Calculated properties

- LaPd2Si in R-3m: HISS V/N 20 Å^3/atom
- rhombohedral Sc4Rh2PtGa in R-3m: DFT-r2SCAN V/N 17 Å^3/atom
- trigonal Ge2SiC in P3m1: DFT-HSE06 V/N 16 Å^3/atom
- monoclinic ZrTiS4 in P2/m, biaxial ε∥ = -1.5%, (100) plane: HSE06+D3 V/N 21 Å^3/atom
- rhombohedral NaRhSe2 in R-3m: DFT-r2SCAN V/N 20 Å^3/atom
- chalcopyrite AgAlS2 in I-42d: r2SCAN0 V/N 21 Å^3/atom [experiment: volume 20.80 Å³/atom (diffraction)]
- trigonal InTi4N5 in P-31m: DFT-r2SCAN V/N 11 Å^3/atom
- rhombohedral MgCu4P2 in R-3m: DFT-r2SCAN V/N 14 Å^3/atom
- trigonal Zr19TiSnSb12N3 in P312: DFT-PBEsol V/N 20 Å^3/atom
- Sr2NCl in P63/mmc: PET-OMat-S (machine-learned potential) V/N 24 Å^3/atom [experiment: Sr2NCl (R-3m): volume 22.81 Å³/atom (diffraction)]
- monoclinic Pd4AuNiSn4 in Pm: MACE-MPA-0 (machine-learned potential) V/N 19 Å^3/atom
- orthorhombic Pt2Rh2CuAl3 in Pmm2, SL with (m, n) = (2, 2): DFT-PBEsol V/N 14 Å^3/atom